Calculated properties

1. triclinic LaGaTe3 (space group P-1): r2SCAN+rVV10 net moment 0.00 μB/atom
2. triclinic YMnW2O8 (space group P-1): r2SCAN+U net moment 0.00 μB/atom
3. LiCuFeSnS4 (space group Pm): r2SCAN meta-GGA net moment 0.00 μB/atom
4. rhombohedral RhCu (space group R-3m): r2SCAN meta-GGA net moment 0.19 μB/atom
5. trigonal PbSb4S7 (space group P-3m1): HSE06+D3 net moment 0.00 μB/atom
6. monoclinic Li8CoN3 (space group C2/m): r2SCAN meta-GGA net moment 0.00 μB/atom
7. tetragonal InAl3As4 (space group I-42m): HSE06 hybrid DFT net moment 0.00 μB/atom
8. orthorhombic SrSn2Se5 (space group Pna21): r2SCAN+rVV10 net moment 0.00 μB/atom
9. GdSi (space group Pnma): optB88-vdW (remark: in its own antiferromagnetic order) net moment 0.00 μB/atom; vs measured: saturation moment per atom = 3.65 μB (single crystal, in a saturating field, 4.2 K, pulsed-field magnetization up to 40 T)
10. Li2AuVO2 (space group P-3m1): r2SCAN meta-GGA net moment 0.00 μB/atom
11. Sc4BeB3O2 (space group P-6m2): r2SCAN meta-GGA net moment 0.00 μB/atom
12. triclinic CoP4O11 (cobalt ultraphosphate) (space group P-1): r2SCAN+U net moment 0.19 μB/atom
13. D019 WCo3, +3% biaxial strain parallel to (10-10): BEEF-vdW net moment 0.26 μB/atom
14. rhombohedral InTaF6 (space group R-3m): r2SCAN meta-GGA net moment 0.00 μB/atom
15. orthorhombic ScUS3 (space group Cmcm): r2SCAN meta-GGA net moment 0.00 μB/atom
16. orthorhombic BaAl2Se4 (space group Cccm): r2SCAN+rVV10 net moment 0.00 μB/atom